1. CO2 (P42/mnm), at 1 GPa: LDA cell volume per atom 11 Å³ per atom [measured: CO2 (Pa-3) at ambient pressure: volume = 14.82 Å³/atom (150 K, diffraction)]
2. AgCl6LiPd (P42nm): r²SCAN cell volume per atom 22 Å³ per atom